Computed values

triclinic zirconium(II) bromide (P$\bar{1}$, No. 2) by r²SCAN+rVV10 → maximum atomic magnetic moment μ$_{max}$ 0.22 Bohr magnetons, J$_{s}$ 0.00 T, energy gain of the FM state over the most stable alternative spin configuration -47 meV per magnetic atom
Cs2CaF4 (I4/mmm) by r²SCAN → theoretical density 4.23 g/cm3, energy above the lowest-energy combination of other phases -2 meV/atom, energy of cohesion 4.49 eV atom⁻¹
α-germanium(II) telluride (11$\bar{2}$0) surface (R3m, No. 160), d$_{slab}$ = 8.4 Å by LAK → surface EA 4.0 eV [experiment: GeTe (R3m): surface electron affinity 4.2 eV (2e+20 carriers per cm³, from Al-Al2O3-GeTe junction, tunnelling)]
orthorhombic Cs$_{2}$H$_{17}$ (Pmm2, No. 25) by derived from G0W0 from HSE06 → G0W0 correction to the HSE06 band gap 2.28 eV
monoclinic YICl (P2$_{1}$/m, No. 11) by r²SCAN+rVV10 → theoretical density 4.26 g/cm3, energy of cohesion 4.29 eV atom⁻¹
Ti5Ge3 (P63/mcm) by r²SCAN → net magnetization 0.0 μB per atom
orthorhombic CoICl (I2$_{1}$2$_{1}$2$_{1}$, No. 24) by r²SCAN+U → largest altermagnetic band splitting 0.44 eV, average AM spin splitting 0.062 eV, E(lowest non-altermagnetic order) − E(lowest altermagnetic order) 5.3 meV per magnetic atom
trigonal CoMnS$_{2}$ (P$\bar{3}$m1, No. 164) by r²SCAN+rVV10 → theoretical density 5.04 g/cm3, energy above the lowest-energy combination of other phases 107 meV/atom, energy of cohesion 4.34 eV atom⁻¹, density of states at the Fermi level 0.46 per eV per atom
NaLa6OsI12 (R-3) by r²SCAN+rVV10 → V/N 41 Å3/atom [experiment: volume 42.10 Å³/atom (diffraction)]
KNa(N3)2 (P4/mcc) by GGA-PBEsol → high-frequency dielectric constant 2.72, lowest optical phonon frequency at Γ 70 cm-1, wavenumber of the highest vibrational mode at the Brillouin zone center with TO–LO splitting 2162 cm-1, Pekar factor 1/ε$_{∞}$ − 1/ε_0 0.244
monoclinic TiV$_{2}$Ni$_{4}$Pt$_{3}$ (C2/m, No. 12) by r²SCAN → V/N 13 Å3/atom
C54 titanium disilicide, under 4 GPa by optB88-vdW → V/N 14 Å3/atom [experiment: TiSi2 (Fddd) at ambient pressure: volume 14.14 Å³/atom (diffraction)]
orthorhombic Ag$_{2}$HgSI$_{2}$ (Cmc2$_{1}$, No. 36) by HSE06 → calculated VBM–CBM gap 2.4 eV
cubic Li$_{2}$CuSb (F$\bar{4}$3m, No. 216) by HSE06 → net magnetization 0.0 μB per atom
tetragonal CuIn (P4/mmm, No. 123), relaxed from P4/mmm by PET-OMAD-S (machine-learned potential) (remark: doubtful: it relaxed to a cell whose proportions differ from the given one's by over 8%) → enthalpy of formation 0.1 eV atom⁻¹
bcc elemental chromium, under 8 GPa by GGA-PBE → second-order elastic constant C$_{44}$ 108.3 GPa, Poisson's ratio (Voigt–Reuss–Hill average) 0.300, longitudinal wave speed c$_{L}$ in a polycrystal 7.831 km/s, transverse wave speed c$_{T}$ in a polycrystalline solid 4.186 km/s, elastic Debye temperature θ$_{D}$ 621.8 K [experiment: Cr (Im-3m) at ambient pressure: Poisson's ratio 0.21 (polycrystal, 295 K), longitudinal speed of sound 6.65 km/s (polycrystal, 293 K), transverse speed of sound 4.03 km/s (isotropic), Debye temperature 606 K (compiled low-temperature limit); Cr (bcc, Im-3m) at ambient pressure: C44 99 GPa (298 K)]
Mn2RuBe (F-43m) by r²SCAN → theoretical density 7.51 g/cm3, energy of cohesion 4.29 eV atom⁻¹, density of states at the Fermi level 0.47 per eV per atom
rock-salt barium monoselenide by GW (G0W0 from PBEsol) → calculated minimum direct band gap 3.275 eV [experiment: smallest direct gap 3.66 eV (NaCl type, single crystal, 2 K, direct gap at X point)]
cubic CaZn$_{3}$O$_{4}$ (P$\bar{4}$3m, No. 215) by GGA-PBEsol → lowest zone-centre optic mode frequency (negative when imaginary) 130.8 cm-1
tetragonal TiNb$_{2}$O$_{3}$ (P4/mmm, No. 123) by r²SCAN → V/N 12 Å3/atom
rhombohedral As$_{2}$Te$_{2}$Se (R$\bar{3}$m, No. 166), temperature: 600, doping: 20 by r²SCAN → conductivity effective mass at an electron concentration of 10²⁰ cm⁻³ and 600 K 0.19 m0, Fermi surface complexity factor at 600 K for an electron concentration of 10²⁰ cm⁻³ 21.9, maximum n-type power factor along the best axis at 600 K (τ = 10 fs) 150.2 μW/(cm K²), inertial (conductivity) effective mass at 600 K with 10²⁰ holes/cm³ 0.26 m0, Fermi surface complexity factor at 600 K for a hole concentration of 10²⁰ cm⁻³ 10.2, p-type PF_max (best axis, 600 K, τ = 10 fs) 94.4 μW/(cm K²)
hexagonal LiNi$_{2}$Ga$_{3}$ (P6/mmm, No. 191) by r²SCAN → V/N 15 Å3/atom
PbBi2Se4 (R-3m) by r²SCAN+rVV10 → theoretical density 7.70 g/cm3, energy above the lowest-energy combination of other phases 1 meV/atom, energy of cohesion 3.22 eV atom⁻¹
trigonal Na$_{3}$(N$_{3}$)$_{2}$F (P$\bar{3}$m1, No. 164) by PBEsol, on the structure from HSE06 → ε$_{∞}$ (PBEsol) 2.2